Calculated properties

formula	symmetry	system	theory	remark	result	measured
orthorhombic Ag2AuGe	Pmmn	-	DFT (r2SCAN)	-	formation energy 0.1 eV/atom	-
tetragonal CPtRuY2	P4/mmm	-	DFT (r2SCAN)	-	colour CIELAB (L*) 72; colour CIELAB (a*) 6; colour CIELAB (b*) 6; colour CIELAB (C*) 9	-
trigonal Ge3S4Te2	P-3m1	on the lattice of Hf3S4Te2	hybrid DFT (HSE06)	-	computed band gap 0.0 eV	-
monoclinic Cl6CrRb2Sn	C2/m	-	r2SCAN+U+rVV10	-	electron density of states mass 8.0 m_e; effective density of conduction states at 300 K 5.7e+20 per cm³; distance to the next conduction band of its spin 1.23 eV; hole mass 1.8 m_e; hole density of states mass 1.7 m_e; effective density of valence states at 300 K 5.7e+19 per cm³	-
rhombohedral Al2O3(0001) with a hexagonal Sc2O2S(0001) overlayer	-	-	r2SCAN+rVV10	-	work of separation 1.40 J/m²; shortest distance across 1.81 Å; interface dipole -0.786 eV	-
SrCa3S4	P4/mmm	-	DFT (LDA)	-	lowest optical phonon at the zone centre (negative if imaginary) 73.70 cm⁻¹	-
tetragonal Ge4IrNi4PdSi2	I4mm	+2.4% biaxial strain in the (100) plane	optB88-vdW	-	density of states within about 0.4 eV of the Fermi level 0.482 states/eV per atom	-
R-3c LaAlO3(10-14) on F-43m BP(110)	-	-	r2SCAN+rVV10	-	work of separation 1.97 J/m²; shortest distance across 1.48 Å; interface dipole -1.94 eV	-
orthorhombic BrClCsCu	Cmcm	-	hybrid DFT (HSE06)	-	computed band gap 3.3 eV	-
rhombohedral AsBi3Ga4	R3m	-	DFT (PBEsol)	-	lowest optical phonon at the zone centre (negative if imaginary) 26.09 cm⁻¹	-
monoclinic C16H6F4N2O2	P21/c	at 2 GPa	r2SCAN+D3(BJ)-ATM	-	computed band gap 1.1 eV	-
C16H30CrO4P2	P-1	-	r2SCAN+rVV10	-	energy above hull 162 meV/atom; cohesive energy 4.37 eV/atom; density 1.42 g/cm³	-
rutile hafnium dioxide	-	S-on-O substitution (SO)	r2SCAN with HSE06 band edges	further charges may be stable	transition level above valence band (+4/+2) 1.40 eV; transition level below conduction band (+4/+2) 4.24 eV; transition level above valence band (+2/0) 1.41 eV; transition level below conduction band (+2/0) 4.23 eV	-
tetragonal titanium diphosphide (TiP2)	P4/nmm	-	DFT (r2SCAN)	-	absorption of a small sphere in water (400 to 700 nm) 8.9 μm²/μm³; absorption of a small sphere in water (700 to 1350 nm) 3.3 μm²/μm³	-
orthorhombic Cu5Zr3	Cmcm	-	DFT (r2SCAN)	-	density 7.70 g/cm³; energy above competing phases 79 meV/atom; cohesive energy 4.67 eV/atom; states at Fermi level 0.89 per eV per atom	-
rhombohedral Ba3NaO6Ta	R-3c	Mg-on-Na substitution (MgNa), in the growth that favours it most	r2SCAN with HSE06 band edges	further charges may be stable	formation energy with Fermi level at valence band top (charge +1) -3.14 eV; formation energy with Fermi level at valence band top (charge 0) 1.43 eV	-
Ca2BN2Cl	R-3m	-	DFT (r2SCAN)	doubtful	hole mass (harmonic mean over directions) 4.402 m_e	-
a-O66.67Zr33.33	-	interstitial Ti atom (Ti_i), mean over sites	hybrid DFT (HSE06)	this method failed its lab check; a learned potential made the glass; only 3 of 6 sites gave a value	effective correlation energy U (charge +1) 0.21 eV	-
tetragonal Al3Mn (201)	P42/mnm	-	DFT (r2SCAN)	-	surface energy 1.5 J/m2	-
trigonal Ac4CI2Os	P-3m1	-	DFT (r2SCAN)	-	magnetic moment 0.0 μB/atom	-
orthorhombic Li2NiO2	-	-	hybrid DFT (HSE06)	-	electronic permittivity 3.73; refractive index 1.93; birefringence 0.269; reflectance below the gap 0.101; electronic polarisability 5.25 Å³ per formula unit	-
Mg2SnGeSe6	R3	-	PET-OMAD-S (machine-learned potential)	-	formation energy -0.6 eV/atom	-
Sr(NO3)2	Pa-3	-	DFT (r2SCAN)	-	bulk modulus 37 GPa	bulk modulus = 33.7 GPa (at 293 K)
a-O66.67Hf16.67Si16.67	-	holes trapped by the film itself, mean over sites	hybrid DFT (HSE06)	this method missed its lab check; a learned potential made the glass; only 1 of 6 sites gave a value	vertical level above valence band (charge +1 to +2) -0.91 eV; vertical level below conduction band (charge +1 to +2) 6.76 eV	-
monoclinic Al(OH)2I·2H2O	C2/c	-	r2SCAN+rVV10	-	mean Bader charge (Al) 2.61 e; mean Bader charge (O) -1.39 e; mean Bader charge (H) 0.60 e; mean Bader charge (I) -0.67 e	-
trigonal Ga2Ni2Sn	P-3m1	-	SCAN+rVV10	-	density of states within about 0.2 eV of the Fermi level 0.245 states/eV per atom	-
orthorhombic La2MnSe5Sn	Cmc21	-	r2SCAN+rVV10 shifted to the HSE06 gap	-	refractive index at 589 nm (along a) 3.90; refractive index at 589 nm (along b) 3.77; refractive index at 589 nm (along c) 3.87	-
Li3BS3	Pnma	Si on B's site	DD-RSH-CAM	-	transition level above valence band (+1/0) 2.75 eV; transition level below conduction band (+1/0) 2.71 eV; transition level above valence band (0/-1) 3.61 eV; transition level below conduction band (0/-1) 1.84 eV	-
hexagonal AlC2TiW2	P63/mmc	-1.5% biaxial strain in the (0001) plane	PBEsol+DMFT	-	largest lasting moment of a d shell in the paramagnet 0.030 μB; largest instantaneous moment of a d shell 1.511 μB; mass enhancement of the quasiparticles 1.011	-
rhombohedral CeO6Sr4 (11-20)	R-3c	-	DFT (r2SCAN)	-	surface energy 0.7 J/m2	-
orthorhombic PdPt3S4	Fmmm	-	mBJ	-	hole mass (harmonic mean over directions) 0.621 m_e	-
cubic AlFeRhTi	F-43m	at 600 K	DFT (r2SCAN)	-	median free path (heat carriers) 21 nm; median speed (heat carriers) 3.4 km/s; median lifetime (heat carriers) 7.6 ps	-